{"compound": "Ta3Nb4Mo2", "space_group": "C2/m", "method": "DFT (r2SCAN)", "unscreened free-electron (Drude) plasma energy [eV]": 6.76, "minimum principal-axis bare plasma energy ħω_p,min [eV]": 5.97, "lowest-energy plasmon [eV]": 14.05, "negative of the ratio of the real to the imaginary part of the permittivity at 633 nm": 0.09, "opaque-surface solar absorptance α_sol [%]": 32, "T_vis of a 10 nm film [%]": 21}
{"compound": "monoclinic CuGe2As3", "space_group": "#9", "system": "(010)-oriented surface, 5.9 Å film", "method": "r2SCAN+D3(BJ)-ATM+SOC", "remark": "doubtful: it includes the strain energy of another functional's geometry", "surface formation energy [J m⁻²]": 0.87}
{"compound": "bilayer PtSe2", "method": "r2SCAN+rVV10", "remark": "this method failed a lab check: work of separation", "work of separation [J m⁻²]": 0.337}
{"compound": "trigonal IrNiBaO6", "space_group": "#149", "method": "r2SCAN+U and HSE06", "stiffness coefficient c11 [GPa]": 195, "stiffness coefficient c12 [GPa]": 90.7, "stiffness coefficient c13 [GPa]": 65.8, "stiffness coefficient c33 [GPa]": 137, "stiffness coefficient c44 [GPa]": 35.3, "stiffness coefficient c15 [GPa]": -15.9}
{"compound": "monoclinic AgMoO6P", "space_group": "#14", "system": "Cl substitutional on O (Cl_O), site 4e at 0.04 0.16 0.76", "method": "hybrid DFT (HSE06)", "(+1/0) level relative to the valence band maximum [eV]": 1.59, "(+1/0) level's depth below the conduction band minimum [eV]": 1.77}
{"compound": "triclinic PtSi3P2", "space_group": "#1", "system": "Pt vacancy (V_Pt), site 1a at 0 0 0, in the growth that favours it most", "method": "r2SCAN with HSE06 band edges", "formation energy at the VBM for charge state -4 [eV]": 7.71}
{"compound": "trigonal Pt2TiS5Se", "space_group": "#156", "method": "rVV10", "lowest optical phonon frequency at Γ (imaginary shown as negative) [1/cm]": 29.09}
{"compound": "rhombohedral FeGaLa2O6", "space_group": "#148", "method": "DFT (r2SCAN)", "remark": "not the ground state", "atomic volume [A^3/atom]": 12.0}
{"compound": "hexagonal BaGe5", "space_group": "#191", "method": "DFT (r2SCAN)", "atomic volume [A^3/atom]": 22.9, "lab value": "BaGe5 (Imma): volume 23.24 Å³/atom (293 K, diffraction)"}
{"compound": "orthorhombic Ga4AgCa", "space_group": "#63", "method": "DFT (r2SCAN)", "stiffness coefficient c11 [GPa]": 94.6, "stiffness coefficient c12 [GPa]": 44.8, "stiffness coefficient c13 [GPa]": 49.2, "stiffness coefficient c22 [GPa]": 118, "stiffness coefficient c23 [GPa]": 34.5, "stiffness coefficient c33 [GPa]": 97.2}
{"compound": "La2Au6Sn", "space_group": "P-3m1", "method": "DFT (r2SCAN)", "real part of the relative permittivity at 633 nm": -6.4, "imaginary permittivity ε″ at 633 nm": 18}
{"compound": "rhombohedral MgGeTe2", "space_group": "#166", "system": "Mg vacancy (V_Mg)", "method": "hybrid DFT (HSE06)", "(0/−1) level relative to the valence band maximum [eV]": 0.00, "(0/−1) level's depth below the conduction band minimum [eV]": 0.63, "(−1/−2) level relative to the valence band maximum [eV]": 0.00, "(−1/−2) level's depth below the conduction band minimum [eV]": 0.63}
{"compound": "orthorhombic barium silicide", "system": "electron transport", "method": "r2SCAN + spin-orbit coupling", "remark": "The undoped crystal's own electrons and holes change the coefficient by 10 μV/K or more up to 10¹⁸ per cm³ at 900 K, and the second set's often at heavier doping and lower temperature too. Those values hang on the gap, and on giving electrons and holes the same relaxation time. r2SCAN usually makes a gap too narrow. HSE06 gives these bands a gap of 1.28 eV", "max. power factor/τ (Seebeck magnitude ≥ 100 μV/K, T = 300 K) [×10¹⁰ W/(m K² s)]": 15}
{"compound": "rhombohedral perovskite lanthanum gallium oxide", "system": "N substitutional on O (N_O)", "method": "r2SCAN with HSE06 band edges", "300 K emission peak width (FWHM) for capture of a CBM electron by the 0 charge state [eV]": 0.60}
{"compound": "zinc-blende ZnS", "system": "+1.6% biaxial strain in the (110) plane", "method": "QSGW", "calculated smallest valence-to-conduction band gap at the same k-point [eV]": 3.952, "lab value": "unstrained ZnS (zincblende, F-43m): band gap 3.66 eV (300 K, direct)"}
{"compound": "rhombohedral LTP", "system": "electron transport", "method": "HSE06 + spin-orbit coupling", "remark": "The electrons are so heavy that they may hop rather than move in bands, which the calculation assumes", "S at carrier concentration 1e+18 cm⁻³ and T = 300 K [uV/K]": -759, "S at carrier concentration 1e+19 cm⁻³ and T = 300 K [uV/K]": -561, "S at carrier concentration 1e+20 cm⁻³ and T = 300 K [uV/K]": -362, "S at carrier concentration 1e+21 cm⁻³ and T = 300 K [uV/K]": -160}
{"compound": "monoclinic TaLuS4", "space_group": "#15", "system": "+1.5% uniaxial strain along [001], other dimensions held", "method": "DFT (PBEsol)", "lowest optical phonon frequency at Γ (imaginary shown as negative) [1/cm]": 69.38}
{"compound": "tetragonal VTe4", "space_group": "#124", "method": "Boltzmann equation in r2SCAN+rVV10", "remark": "without scattering by spins", "lattice thermal conductivity along the least conductive direction at 300 K (BTE, r2SCAN) [W/mK]": 3.63, "average lattice thermal conductivity at 300 K from the Boltzmann transport equation with r2SCAN [W/mK]": 4.92}
{"compound": "cerussite (lead(II) carbonate)", "space_group": "#62", "method": "r2SCAN shifted to the HSE06 gap", "refractive index for 589 nm light polarised parallel to the a-axis": 1.84, "real part of the refractive index for E ∥ b at 589 nm": 2.09, "refractive index n in the crystallographic c direction at λ = 589 nm": 2.09, "lab value": "refractive index 2.08 (cerussite, at 589 nm, single listed value), refractive index 2.074 (along c, visible-light principal index beta)"}
{"compound": "orthorhombic Cs2Te5", "space_group": "#63", "method": "r2SCAN+rVV10", "elastic shear modulus [GPa]": 8.1, "modulus of elasticity [GPa]": 20.9, "Poisson's ratio": 0.30, "volumetric mass density [g/cm3]": 5.14, "bulk modulus (K) [GPa]": 16.9, "universal anisotropy index A^U": 2.9}
{"compound": "orthorhombic ZnSr2P2", "space_group": "#36", "system": "Cr substitutional on Zn (Cr_Zn), in the growth that favours it most", "method": "r2SCAN+rVV10 with HSE06 band edges", "defect formation enthalpy with the Fermi energy at midgap [eV]": 0.45}
{"compound": "La9Ni5O19", "space_group": "Fmm2", "method": "r2SCAN+U", "stiffness coefficient c44 [GPa]": 47.7, "stiffness coefficient c55 [GPa]": 61.0, "stiffness coefficient c66 [GPa]": 88.4}
{"compound": "amorphous 62.1SiO2·13K2O·24.9MgO", "method": "r2SCAN+rVV10", "remark": "a learned potential made the glass", "specific heat capacity in the harmonic approximation at 100 K [J/(g K)]": 0.319, "specific heat capacity in the harmonic approximation at 150 K [J/(g K)]": 0.469, "specific heat capacity in the harmonic approximation at 200 K [J/(g K)]": 0.588, "specific heat capacity in the harmonic approximation at 250 K [J/(g K)]": 0.684, "specific heat capacity in the harmonic approximation at 300 K [J/(g K)]": 0.762, "specific heat capacity in the harmonic approximation at 400 K [J/(g K)]": 0.875}
{"compound": "trigonal SnMgTeO6", "space_group": "#163", "method": "DFT (r2SCAN)", "atomic volume [A^3/atom]": 11.0}